Simulation summary

Calculations on Ba4Ru3O10 (Cmce) with rev-vdW-DF2 yield an incompressibility of 108 GPa. When Ba4Ru3O10 (Cmce) is measured, the bulk modulus is 113.3 GPa (X-ray diffraction to 5.4 GPa).